DFT results

- RuRh6Ga (space group P4/mmm, tetragonal): r2SCAN nearest neighbours (Rh–Rh) 2.66 Å, nearest neighbours (Ru–Rh) 2.66 Å, nearest neighbours (Rh–Ga) 2.68 Å
- Zr2TiRh2In3 (space group Amm2, orthorhombic): r2SCAN elastic constant (C11) 169 GPa, elastic constant (C12) 93.5 GPa, elastic constant (C13) 88.7 GPa, elastic constant (C22) 211 GPa, elastic constant (C23) 97.2 GPa, elastic constant (C33) 222 GPa
- LiSi2N3 (space group Cmc2_1, orthorhombic): r2SCAN refractive indices for light polarised (along a) 2.019, refractive indices for light polarised (along b) 1.977, refractive indices for light polarised (along c) 2.019
- BaTi2O5 (space group Pnma), -0.8% uniaxial strain along [010]: B1WC theoretical band gap 4.31 eV [measured: BaTi2O5 (C2): optical gap 3.4 eV (roughly, at an unstated temperature, from the optical absorption edge, on a single crystal)]
- Ti5Mn4Ru (space group P4/mmm): r2SCAN net magnetic moment 0.35 μB per atom
- LiBF4 (space group P3_121, trigonal): r2SCAN (remark: signs depend on the cell's orientation) second-harmonic coefficient (d11) 0.07 pm/V
- ZrV3Ru4 (space group P4/mmm, tetragonal): r2SCAN density of states within about 0.2 eV of the Fermi level 0.647 states/eV per atom, spin polarisation near the Fermi level 43.46 %, largest spin moment on one atom 1.758 μB
- AlTiN2 (space group P4/mmm, tetragonal): r2SCAN rms displacement along one axis at 0 K (Al) 0.046 Å, rms displacement along one axis at 0 K (Ti) 0.037 Å, rms displacement along one axis at 0 K (N) 0.049 Å
- Mg2Co12P7 (space group P-6): r2SCAN interband ε2 (0.5 eV) 49, interband ε2 (0.75 eV) 34, interband ε2 (1 eV) 33, interband ε2 (1.25 eV) 34, interband ε2 (1.5 eV) 29, interband ε2 (2 eV) 24
- ZrW6Mo (space group P4/mmm, tetragonal): r2SCAN states at Fermi level with spin-orbit coupling 0.39 per eV per atom
- Rb2CeCuCl8 (space group P-1, triclinic): r2SCAN+rVV10 energy above hull 61 meV/atom, cohesive energy 3.64 eV/atom, density 3.02 g/cm³
- Cr2NiRh2 (space group C2/m, monoclinic): r2SCAN volume 12.9 Å³ per atom
- KSbO3 (space group R-3): r2SCAN mean on site force constant (K) 55 N/m, mean on site force constant (Sb) 572 N/m, mean on site force constant (O) 223 N/m
- Ce2Ac2O7 (space group Fd-3m, cubic): HSE06 theoretical least direct gap 4.10 eV, theoretical band gap with spin-orbit coupling 3.83 eV, theoretical least direct gap with spin-orbit coupling 3.83 eV
- RbDyO2 (space group R-3m, rhombohedral): r2SCAN with HSE06 band edges (remark: only lower bounds) p type limit above valence band 0.43 eV, n type limit below conduction band 1.22 eV
- Y2MgZn3 (space group P-3m1, trigonal), (11-20) face: r2SCAN work function 3.69 eV